[r²SCAN+DMFT at 600 K, paramagnetic] hexagonal Ca5Ir3O12 (space group P-62m), double counting: following, kelvin: 600: paramagnetic DMFT band gap = 0.0 eV
[r²SCAN+DMFT at 600 K with a fixed double counting, paramagnetic] hexagonal V2GeN (space group P63/mmc): paramagnetic DMFT band gap = 0.0 eV, DMFT mass renormalization = 1.30, Sommerfeld coefficient γ per formula unit from DMFT = 12.0 mJ/(mol K²), largest DMFT instantaneous on-site magnetic moment (z component) = 1.82 μ_B, max. long-lived local moment mz (DMFT, PM phase) = 0.26 μ_B [experimental value: band gap = 0 eV (metallic, no gap)]
[r²SCAN+DMFT at 600 K with a fixed double counting, paramagnetic] TiTa15Fe32Al16 (space group Im-3m), double counting: fixed, bands: r2scan, kelvin: 600: paramagnetic DMFT band gap = 0.0 eV, DMFT mass renormalization = 1.22, Sommerfeld coefficient γ per formula unit from DMFT = 31.6 mJ/(mol K²), max. long-lived local moment mz (DMFT, PM phase) = 0.08 μ_B, largest DMFT instantaneous on-site magnetic moment (z component) = 1.55 μ_B
[PBEsol+DMFT at 600 K with a fixed double counting, paramagnetic] orthorhombic VPd2 (space group Immm), double counting: fixed, bands: pbesol, kelvin: 600: paramagnetic DMFT band gap = 0.0 eV, DMFT mass renormalization = 1.50, Sommerfeld coefficient γ per formula unit from DMFT = 8.9 mJ/(mol K²), max. long-lived local moment mz (DMFT, PM phase) = 0.60 μ_B, largest DMFT instantaneous on-site magnetic moment (z component) = 2.10 μ_B
[r²SCAN+DMFT at 600 K with a fixed double counting, paramagnetic] Fe8CoRuRh6 (space group Pm-3m), double counting: fixed, bands: r2scan, kelvin: 600: paramagnetic DMFT band gap = 0.0 eV, max. long-lived local moment mz (DMFT, PM phase) = 2.70 μ_B, largest DMFT instantaneous on-site magnetic moment (z component) = 2.90 μ_B
[r²SCAN+DMFT at 600 K with a fixed double counting, paramagnetic] tetragonal Mg2NiRh5B2 (space group P4/mbm), double counting: fixed, bands: r2scan, kelvin: 600: paramagnetic DMFT band gap = 0.0 eV, max. long-lived local moment mz (DMFT, PM phase) = 0.47 μ_B, largest DMFT instantaneous on-site magnetic moment (z component) = 1.15 μ_B
[r²SCAN+DMFT at 600 K with a fixed double counting, paramagnetic] orthorhombic LaCoAl4 (space group Pmma): paramagnetic DMFT band gap = 0.0 eV, DMFT mass renormalization = 1.07, largest DMFT instantaneous on-site magnetic moment (z component) = 1.29 μ_B, max. long-lived local moment mz (DMFT, PM phase) = 0.05 μ_B
[r²SCAN+DMFT at 600 K with a fixed double counting, paramagnetic] orthorhombic LuCr4Si2 (space group Pnnm), double counting: fixed, bands: r2scan, kelvin: 600: paramagnetic DMFT band gap = 0.0 eV, DMFT mass renormalization = 1.35, Sommerfeld coefficient γ per formula unit from DMFT = 24.2 mJ/(mol K²), max. long-lived local moment mz (DMFT, PM phase) = 0.36 μ_B, largest DMFT instantaneous on-site magnetic moment (z component) = 2.02 μ_B
[PBEsol+DMFT at 600 K with a fixed double counting, paramagnetic] hexagonal Laves phase TaFe2, double counting: fixed, bands: pbesol, kelvin: 600: paramagnetic DMFT band gap = 0.0 eV, DMFT mass renormalization = 1.52, Sommerfeld coefficient γ per formula unit from DMFT = 12.1 mJ/(mol K²), max. long-lived local moment mz (DMFT, PM phase) = 0.45 μ_B, largest DMFT instantaneous on-site magnetic moment (z component) = 1.85 μ_B [experimental value: TaFe2 (P63/mmc): band gap = 0 eV (metallic, no gap)]
[r²SCAN+DMFT at 600 K with a fixed double counting, paramagnetic] tetragonal ZrFe4P2 (space group P42/mnm), double counting: fixed, kelvin: 600: paramagnetic DMFT band gap = 0.0 eV
[r²SCAN+DMFT at 600 K with a fixed double counting, paramagnetic] tetragonal NbVSe8 (space group P422), double counting: fixed, bands: r2scan, kelvin: 600: paramagnetic DMFT band gap = 0.0 eV, max. long-lived local moment mz (DMFT, PM phase) = 0.54 μ_B, largest DMFT instantaneous on-site magnetic moment (z component) = 1.85 μ_B
[PBEsol+DMFT at 600 K with a fixed double counting, paramagnetic] tetragonal LaCoC (space group P42/mmc), double counting: fixed, bands: pbesol, kelvin: 600: paramagnetic DMFT band gap = 0.0 eV, DMFT mass renormalization = 2.23, Sommerfeld coefficient γ per formula unit from DMFT = 18.2 mJ/(mol K²), max. long-lived local moment mz (DMFT, PM phase) = 0.65 μ_B, largest DMFT instantaneous on-site magnetic moment (z component) = 1.54 μ_B
[r²SCAN+DMFT at 600 K with a fixed double counting, paramagnetic] orthorhombic Co3Ga2Sn2 (space group Immm), double counting: fixed, bands: r2scan, kelvin: 600: paramagnetic DMFT band gap = 0.0 eV, max. long-lived local moment mz (DMFT, PM phase) = 0.28 μ_B, largest DMFT instantaneous on-site magnetic moment (z component) = 1.37 μ_B
[PBEsol+DMFT at 600 K with a fixed double counting, paramagnetic] orthorhombic Y4NiGe8 (space group Pmm2): paramagnetic DMFT band gap = 0.0 eV, DMFT mass renormalization = 1.03, Sommerfeld coefficient γ per formula unit from DMFT = 12.0 mJ/(mol K²), instantaneous local moment from dynamical mean-field theory = 0.984 μ_B, long-lived local magnetic moment (DMFT) = 0.06 μ_B
[PBEsol+DMFT at 600 K, paramagnetic] tetragonal AlNb2O6 (space group P42/mnm), double counting: following, bands: pbesol, kelvin: 600: paramagnetic DMFT band gap = 0.0 eV, DMFT mass renormalization = 1.80, Sommerfeld coefficient γ per formula unit from DMFT = 21.1 mJ/(mol K²), max. long-lived local moment mz (DMFT, PM phase) = 0.30 μ_B, largest DMFT instantaneous on-site magnetic moment (z component) = 1.41 μ_B
[r²SCAN+DMFT at 600 K with a fixed double counting, paramagnetic] tetragonal VCo3Ni4 (space group I4/mmm), double counting: fixed, bands: r2scan, kelvin: 600: paramagnetic DMFT band gap = 0.0 eV, max. long-lived local moment mz (DMFT, PM phase) = 0.92 μ_B, largest DMFT instantaneous on-site magnetic moment (z component) = 1.85 μ_B
[PBEsol+DMFT at 600 K with a fixed double counting, paramagnetic] orthorhombic Ti4GaN2 (space group Cmcm): paramagnetic DMFT band gap = 0.0 eV, DMFT mass renormalization = 1.19, Sommerfeld coefficient γ per formula unit from DMFT = 9.9 mJ/(mol K²), largest DMFT instantaneous on-site magnetic moment (z component) = 1.56 μ_B, max. long-lived local moment mz (DMFT, PM phase) = 0.10 μ_B
[r²SCAN+DMFT at 600 K with a fixed double counting, paramagnetic] ZrCo3Rh4 (space group I4/mmm), double counting: fixed, bands: r2scan, kelvin: 600: paramagnetic DMFT band gap = 0.0 eV, max. long-lived local moment mz (DMFT, PM phase) = 0.77 μ_B, largest DMFT instantaneous on-site magnetic moment (z component) = 1.64 μ_B